DFT results

* NdCo2Ru2B4 (P-4): r²SCAN+rVV10 largest principal value of ω_p 2.66 eV, plasma frequency anisotropy ω_p,max/ω_p,mid 2.3
* Ba₆N₂Po₃ (R3̄c, #167): r²SCAN+rVV10 calculated smallest direct band-gap energy E_g,dir 1.86 eV
* MgCu2-type Al₂Sr: LAK (remark: doubtful: the average over energy may be far from the value at the Fermi level itself, and can even change the other way) density of electronic states g(E) within roughly 0.4 eV on either side of the Fermi level 0.498 states/eV per atom
* Ba₃KGeCl₃ (Pm3̄m, #221): HSEsol ρ_calc 3.87 g/cm3, energy above the lowest-energy combination of other phases 26 meV/atom
* EuCO₃ (R3m, #160): r²SCAN+rVV10 ρ_calc 5.72 g/cm3, energy above the lowest-energy combination of other phases 26 meV/atom, E_coh per atom 6.15 eV atom⁻¹
* CoTi₂B₂ (P4/mbm, #127): r2SCAN meta-GGA ρ_calc 5.63 g/cm3, energy above the lowest-energy combination of other phases 45 meV/atom, E_coh per atom 6.08 eV atom⁻¹, DOS at the Fermi level 0.39 per eV per atom
* zinc-blende GaSb (F-43m), at 2 GPa: B3PW91 calculated minimum direct band gap 1.343 eV; vs expt.: GaSb (zinc blende, F-43m) at ambient pressure: band gap 0.81 eV (0 K, temperature-dependent photoluminescence)
* Zr₆Bi₆CaF₄₄ (F4̄3m, #216): PBE0 formation energy from the elements -3.3 eV atom⁻¹
* Pd₂HoGe (Pnma, #62): DFT (PBE) B_0 119 GPa
* CrFe₃Mg₂O₈ (R3̄m, #166): r²SCAN+U net magnetization 0.9 μB/atom
* hcp Zn (P6₃/mmc, #194), pressure: 8 GPa: r2SCAN meta-GGA (remark: doubtful) mean Fermi velocity ⟨v_F⟩ 15.23 10⁵ m/s
* K2CO3 (P21/c): r²SCANh net magnetization 0.0 μB/atom
* PdK₂H₄ (I4/mmm, #139): rev-vdW-DF2 ρ_calc 2.45 g/cm3, energy above the lowest-energy combination of other phases -27 meV/atom
* YAuO2 (R-3m): r²SCAN+rVV10 calculated electronic band gap 3.0 eV
* CsMnAu4Zn3 (Cm): r2SCAN meta-GGA B_0 67 GPa
* W₂HgSe₄ (Pmm2, #25): r²SCAN+rVV10 ρ_calc 8.31 g/cm3, E_coh per atom 4.49 eV atom⁻¹
* HgCs₄F₄ (I4/mmm, #139): r²SCAN+rVV10 ρ_calc 5.28 g/cm3, energy above the lowest-energy combination of other phases 67 meV/atom, E_coh per atom 3.35 eV atom⁻¹
* AlLuSe₃ (Pnma, #62), gap: HSE06, wavelength: 589, thickness: 500: r²SCAN+rVV10 with independent particles and HSE06's gap spread in the absorption edge across light polarizations 0.46 eV, α(589 nm) 0.00 per μm, theoretical maximum solar cell efficiency for a film 500 nm thick 2.2 %, high-frequency dielectric constant ε_∞ in the independent-particle approximation 5.54, Abbe coefficient 13.6
* shandite-type Pb₂Rh₃Se₂, neutral V_{Pb} center (6-fold site), 28-site supercell: DFT (PBEsol) average displacement of first-nearest-neighbor atoms away from the defect site 0.219 Å, largest displacement of a host atom 0.240 Å
* D022 Ni₃Ta: DFT (PBE) net magnetization 0.0 μB/atom
* PdK₂C₂ (P3̄m1, #164): GLLB-SC CBM effective mass 0.47 m_0
* GaCoLa₂O₆ (R3̄, #148), temperature: 300: Boltzmann equation in r²SCAN+U average κ_lat (r2SCAN+U, 300 K) 3.34 W m⁻¹ K⁻¹
* LaTeCl (P4/nmm, #129): r²SCAN+rVV10, quasi-harmonic to first order direction-averaged linear expansion coefficient α_L(300 K) computed with the r2SCAN functional 13.7 ppm/K, mean linear CTE (300–1000 K, r2SCAN) 14.0 ppm/K, mode-averaged Grüneisen parameter at 300 K calculated with the r²SCAN functional 1.80, thermal pressure coefficient αK_T at 300 K calculated with r²SCAN 2.53 MPa/K
* Rh₂MnTc (Pmma, #51): DFT (PBEsol) ρ_calc 11.31 g/cm3, DOS at the Fermi level 0.72 per eV per atom